Computed values

| formula | symmetry | method | remark | atomic volume [Å³ per atom] | expt. |
|---|---|---|---|---|---|
| CsAuMnTe2 | Cmme | MACE-MPA-0 (machine-learned potential) | not the ground state | 36.4 | - |
| Ag2AuCu2 | Cm | EAM (force field) | doubtful: it relaxed to a cell whose proportions differ from the given one's by over 8% | 15.2 | - |
| VBaAs2O8 | C2/m | DFT-PBEsol | - | 14.3 | VBaAs2O8 (P21/c): volume 13.99 Å³/atom (diffraction) |
| HfBe2Ba2O6 | R-3m | DFT-r2SCAN | - | 13.3 | - |
| rock salt indium monoarsenide | - | DFT (LDA) | - | 21.9 | InAs (F-43m): volume 27.79 Å³/atom (diffraction) |
| ZnTmCsTe3 | Cmcm | vdW-DF2 | - | 39.1 | volume 34.86 Å³/atom (153 K, diffraction) |
| PuCe2S6 | Immm | DFT-r2SCAN | - | 23.2 | - |
| Sn2NiBa | Cmcm | DFT-r2SCAN | - | 26.2 | - |